Computed values

formula	space group	case	theory	remark	result	lab value
CeMgPt	P-62m	-	PBE	-	mass per unit volume 8.88 g/cm^3; signed distance to the hull of all other phases (positive above) -56 meV per atom; cohesive energy 4.63 eV/atom; DOS(EF) 2.04 per eV per atom	-
AlIn2N3	P-3m1	-1.2% uniaxial strain along [0001]	PBEsol	-	bulk modulus K 208 GPa	-
FeO6Ra2Ru	P6_3mc	-	PBEsol+DMFT at 600 K	-	proportion of states on the magnetic ions at that gap's poorer edge 34 %	-
AcH6Th2	I4/mmm	-	r²SCAN+rVV10	-	E_form -0.62 eV/atom	-
Au7MgSb	Amm2	-	the learned potential PET-MAD, at its own relaxed structure and not DFT's	-	volume after relaxation with a machine learning potential 19.31 Å³/atom; formation energy from a machine learning potential at its own optimized geometries -0.145 eV/atom; MLIP energy above competing phases (MLIP-relaxed structures) 44 meV per atom	-
CaGeNi	Pnma	-	PBEsol	-	mass per unit volume 5.46 g/cm^3; DOS(EF) 0.64 per eV per atom	-
AgAuCuIn	Pmm2	2 + 2 superlattice	LDA	-	DOS within ~0.4 eV of EF 0.287 states/eV per atom	-
BCU	Cmcm	-	r2SCAN	-	E_form -0.52 eV/atom	-
Cd in 250 nm of Ga18In18N36, doped to 1e17 cm⁻³	-	-	VASP (HSE06 on PBE+U geometries)	-	PV efficiency 15.4 %	-
MnAlO3	P-1	-	r²SCAN+U	-	magnetic moment 0.00 μ_B/atom	-
kagome Fe3Sn2	R-3m	-	r2SCAN	-	shear modulus 44 GPa	-
Janus SSeSn	-	nanosheet, 5 layers	r²SCAN+D3(BJ)	-	calculated band gap Eg 0.54 eV	SSeSn (alloy, P-3m1): band gap = 1.59 eV (nanostructure, diffuse reflectance)
Cl4GdLa3O4	P4mm	-	r²SCAN+D3	-	mass per unit volume 5.73 g/cm^3; signed distance to the hull of all other phases (positive above) 7 meV per atom	-
B3 HfN	-	-	r²SCAN+SOC	doubtful: it includes the strain energy of another functional's geometry	relative energy (rocksalt phase = 0) 261.8 meV per atom	-
6H-CSi	-	started as P63mc (form 1)	RPBE	-	volume 10.7 Å³/atom	volume = 10.36 Å³/atom (6-layer polytype, diffraction)
HgZnSe2	R3m	Al substituting for Hg, under -1% of biaxial strain in the (0001) plane ({111} on the underlying cubic axes), 1 in 7	PBEsol	-	a-axis length 4.108 Å; lattice constant c 20.64 Å; mean dopant-site bond length (CN = 4) 2.411 Å; relative change in mean atomic volume -0.406 %	-
CoFe3Li4O8	R-3m	-	r²SCAN+U	-	E_form -1.85 eV/atom	-
In2MgSe4	I-4	-	r²SCAN with spin-orbit coupling	-	Eg (r2SCAN+SOC) 1.82 eV	-
La2NP	R-3m	+1% biaxial strain in the (0001) plane	r2SCAN	doubtful: the gap is so narrow that the bands may be crossed or inverted	calculated minimum direct band gap 0.256 eV	-
SrYb	Fd-3m	-	r2SCAN	-	mass per unit volume 4.85 g/cm^3; cohesive energy 1.81 eV/atom; DOS(EF) 1.04 per eV per atom	-
AgS3Ta	Cmcm	-	BEEF-vdW	-	magnetic moment 0.00 μ_B/atom	-
TiRu2Os3Al4	P4/mmm	-	r2SCAN	-	E_form -0.63 eV/atom	-
InO4Rb2Sc	Pmma	-	r2SCAN	-	calculated band gap Eg 3.47 eV	-
w-AlN	-	-2.25% uniaxial strain along [11-20]	rSCAN	-	strain energy 6.148 meV per atom; uniaxial stress σ (positive in tension) -8.493 GPa	-
AuBr2Se6	P-1	-	rev-vdW-DF2	-	volume 26.5 Å³/atom	-
AgIn	R-3m	-	r2SCAN	-	mass per unit volume 8.92 g/cm^3; cohesive energy 2.62 eV/atom; DOS(EF) 0.355 per eV per atom	-
In3AsTe3	Pm	-	HSE06	-	calculated smallest direct gap 0.32 eV; mass per unit volume 5.56 g/cm^3; signed distance to the hull of all other phases (positive above) 9 meV per atom	-
As4S3Te3	P2_1	-	r2SCAN	-	low-frequency dielectric constant 11.3	-
O4SnW	P2_1/c	gap: G0W0, wavelength: 589, thickness: 500	r²SCAN with independent particles and G0W0's gap	-	spread of the absorption onset energy E_onset between polarisations 0.16 eV; α(589 nm) 0.00 per μm; electronic contribution to the relative permittivity at the independent-particle level 5.10; Abbe value 17.2	-
AuBiIn	P4/nmm	-	r2SCAN	-	mass per unit volume 10.89 g/cm^3; average nearest-neighbor distance ⟨dNN⟩ 2.920 Å; a-axis length 4.817 Å; lattice constant c 6.847 Å; mean distance between the bismuth site and the 4 closest atoms 3.079 Å	-
As2BGa	R3m	-2.25% biaxial strain in the (0001) plane, other dimensions held	r2SCAN	-	strain energy 13.72 meV per atom; mean in-plane stress (negative in compression) -5.639 GPa	-
Co4Sn2YZr	P4/mmm	-	r2SCAN	-	mass per unit volume 8.39 g/cm^3; signed distance to the hull of all other phases (positive above) 87 meV per atom; cohesive energy 4.73 eV/atom; DOS(EF) 0.19 per eV per atom	-